PuRuAsH2 (Cmcm) was studied in r2SCAN meta-GGA, where its minimum Ru–H interatomic distance equals 1.72 Å, its minimum Pu–H interatomic distance equals 2.33 Å and its minimum Ru–As interatomic distance equals 2.61 Å. tetragonal KCuC$_2$ (P4$_2$/mmc, #131) was studied in r2SCAN meta-GGA, where its number of electrons in occupied 3p states per K atom equals 6.0, its centroid of the occupied K 3p PDOS (E$_{VBM}$ = 0) equals -13.19 eV, its number of electrons in occupied 3d states per Cu atom equals 9.6, its centroid of the occupied Cu 3d PDOS (E$_{VBM}$ = 0) equals -1.26 eV, its number of electrons in occupied 2p states per C atom equals 3.3 and its centroid of the occupied C 2p PDOS (E$_{VBM}$ = 0) equals -2.85 eV. monoclinic BaSr$_5$SPo$_3$Te$_2$ (Cm, #8) was studied in PET-MAD-S 1.6 (machine-learned potential), where its lowest Γ-point phonon frequency excluding acoustic modes (imaginary reported as negative) equals 37.90 cm-1. tetragonal V$_3$AgCu (I4mm, #107) was studied in DFT (PBEsol), where its average volume per atom equals 13.4 Å3/atom. C28H18N2O2 (P21/c) (at 3 GPa) was studied in MN15, where its calculated E$_g$ equals 2.25 eV. In experiments on C28H18N2O2 (P21/c), the optical gap is 1.7 eV (film, UV-vis absorption edge). Within r2SCAN meta-GGA, tetragonal AlB$_3$N$_4$ (P-4m2, #115) (at 3 GPa) is found to have a lowest Γ-point phonon frequency excluding acoustic modes (imaginary reported as negative) of 295.8 cm-1, an average lattice thermal conductivity at 300 K of 240.2 W m-1 K-1, a lattice thermal conductivity perpendicular to the c axis at 300 K of 281.1 W m-1 K-1, a phonon thermal conductivity along the c-axis at 300 K of 158.5 W m-1 K-1 and an isotopically pure lattice thermal conductivity κ$_{pure}$ at 300 K, averaged over x, y and z of 269.9 W m-1 K-1. Within r²SCAN+rVV10, cubic calcium sulfide (100) on top of cubic germanium(100) is found to have a minimum interfacial distance of 2.51 Å and an interface dipole potential step ΔV of -1.85 eV. Sn2TeSe2 (R-3m) was studied in r²SCAN+rVV10, where its layer height h from lowest to highest nucleus equals 7.00 Å, its strain ε of the layer when freed from the bulk equals -1.0 %, its bulk interlayer spacing equals 9.64 Å and its d$_{min}$ (interlayer, atom to atom) equals 3.59 Å. Within r²SCAN+rVV10 with HSE06 band edges, MoTeS on HfSe2 is found to have a conduction band offset of the top layer with respect to the bottom layer of 0.0163 eV. monoclinic Th$_3$PaC$_4$ (C2/m, #12) was studied in DFT (PBEsol), where its ΔE$_f$ equals -0.32 eV atom⁻¹. Within r2SCAN meta-GGA, monoclinic Sc$_4$Pd$_2$Pt$_3$ (C2/m, #12) is found to have a minimum Sc–Pt interatomic distance of 2.67 Å and a minimum Sc–Pd interatomic distance of 2.74 Å. Within r2SCAN meta-GGA, ScRu6As4 (P-6m2) is found to have a ratio of absorption cross-section to particle volume for a small sphere suspended in water at wavelengths of 400 to 700 nm of 12 μm²/μm³ and a ratio of absorption cross-section to particle volume for a small sphere suspended in water at wavelengths of 700 to 1350 nm of 4.0 μm²/μm³. Within SOGGA, the (101) surface of Nb5Te4 (I4/m) (13.7 Å film) is found to have an electron work function of 3.92 eV. tetragonal Cu$_4$TiS$_4$ (I-42m, #121) was studied in r2SCAN meta-GGA, where its m$_e$* equals 1.30 m_e. hexagonal TcRu (P-6m2, #187) was studied in r2SCAN meta-GGA, where its number of electrons in occupied 4d states per Tc atom equals 6.0, its Tc 4d-band center vs. E$_F$ (occupied states) equals -2.90 eV, its number of electrons in occupied 4d states per Ru atom equals 7.2 and its Ru 4d-band center vs. E$_F$ (occupied states) equals -3.07 eV. N vacancy in Ga3AlN4 (Pm) (site 1a at 0.88 0 0.67, in the growth that favours it most) was studied in r²SCAN with HSE06 band edges (remark: further charges may be stable), where its formation energy at the VBM for charge state +3 equals -1.14 eV, its formation energy at the VBM for charge state +2 equals -0.78 eV, its formation energy at the VBM for charge state +1 equals -0.42 eV, its formation energy at the VBM for charge state 0 equals 2.79 eV, its formation energy at the VBM for charge state -1 equals 6.23 eV and its formation energy at the VBM for charge state -2 equals 10.64 eV.